According to TM, CdCN2 [R-3m] ((11-20) biaxial strain, ε = -0.8%) has an average volume per atom of 13 Å³/atom. As measured, unstrained CdCN2 (R-3m) has a volume of 13.10 Å³/atom (diffraction).